Calculated properties

In experiments on KCdCl3 (Pnma), the refractive index is 1.708 (powder, at 589 nm, middle principal value, grain immersion in white light). HSE06 gives KCdCl3 (space group Pnma) a clamped-ion dielectric permittivity ε(∞) of 2.95, an index of refraction (n) of 1.72, a linear birefringence of 0.042, a below-gap reflectance of 0.070 and an electronic polarizability of 11.8 Å³ per formula unit.
HSE06 + spin-orbit coupling gives holes in the valence band of Ca1 In2 S4 (space group Cccm) a thermoelectric power (TEP) at 300 K with doping of 1e+18 per cubic centimetre of 568 uV/K, a thermoelectric power (TEP) at 300 K with doping of 1e+19 per cubic centimetre of 373 uV/K, a thermoelectric power (TEP) at 300 K with doping of 1e+20 per cubic centimetre of 195 uV/K and a thermoelectric power (TEP) at 300 K with doping of 1e+21 per cubic centimetre of 56 uV/K.
PET-OMat-S (machine-learned potential) gives Bi1 In1 (space group P4/nmm) (+1.5% shear strain between [100] and [001]) a lowest zone-center optical phonon frequency (negative if imaginary) of 31.20 cm^-1.
r2SCAN gives Co1 Mn4 V3 (space group P4/mmm) a shortest Mn–Co distance of 2.50 Å and a shortest V–Mn distance of 2.55 Å.
r2SCAN gives NiAs-type TiAs (0001) (terminated by half a layer of As, with Ti beneath) a work function φ of 4.9 eV.
r2SCAN+rVV10 predicts that I4/mmm In(101) on P63/mmc Be(10-10), fit 4 has a work of separation W_sep of 1.56 J/m², a shortest interfacial contact distance of 2.57 Å and a Φ(In) − Φ(Be) of -0.551 eV.
r2SCAN gives Co3 Sc2 Ta1 (space group Cmmm) a total magnetic moment per atom of 0.4 μB per atom.
HSE06 + spin-orbit coupling predicts that holes in C6H6CuN5 (space group Pmmn) has a (S²σ/τ)_max at T = 300 K of 14 ×10¹⁰ W/(m K² s), a (S²σ/τ)_max at T = 600 K of 20 ×10¹⁰ W/(m K² s) and a (S²σ/τ)_max at T = 900 K of 20 ×10¹⁰ W/(m K² s).
r2SCAN+rVV10 gives 1T-SnSe2 (space group P-3m1) a total magnetic moment per atom of 0.0 μB per atom.
r2SCAN predicts that Dy2(SO3)2(SO4)·2H2O (space group C2/c) has a Fröhlich coupling constant α for holes of 7.89 and an average ħω_LO of 57 meV.
HSE06 gives the Ga(Zr)-Sc(Zr) complex in monoclinic ZrO2 (remark: the host may rearrange around Ga_Zr–Sc_Zr(0)) a charge-state transition level (0/2-) referenced to the VBM of 1.53 eV and a charge-state transition level (0/2-) under the CBM of 3.68 eV.
r2SCAN+DMFT at 600 K with a fixed double counting, paramagnetic predicts that Al4 Co1 Fe3 (space group I4/mmm) (double counting: fixed, bands: r2scan, kelvin: 600) has a calculated paramagnetic-phase band gap from dynamical mean-field theory of 0.0 eV, a largest long-time local moment (z component, paramagnetic DMFT) of 0.63 μB and a largest single-axis instantaneous local moment from dynamical mean-field theory of 1.71 μB.
r2SCAN gives Mo2Sn3Sb (space group Fmm2) a formation energy from the elements of 0.0 eV atom⁻¹.
r2SCAN predicts that O4 Rb4 Ru1 (space group I4/m) has an E_hull of 0.0 meV atom⁻¹, an E_coh per atom of 3.65 eV atom⁻¹ and a calculated density of 4.50 g/cm^3.
r2SCAN gives Al2 Ba1 Pt3 (space group P6/mmm) a ρλ product along the least favorable axis of 24.1 ×10⁻¹⁶ Ω m².
PBEsol+SOC gives Co(Al) in zinc blende AlN (3.7% Co) a total spin moment ms of the cell of 3.995 μB, a largest single-site spin moment (m_max) of 2.618 μB and a maximum on-site orbital magnetic moment (absolute value) of 0.096 μB.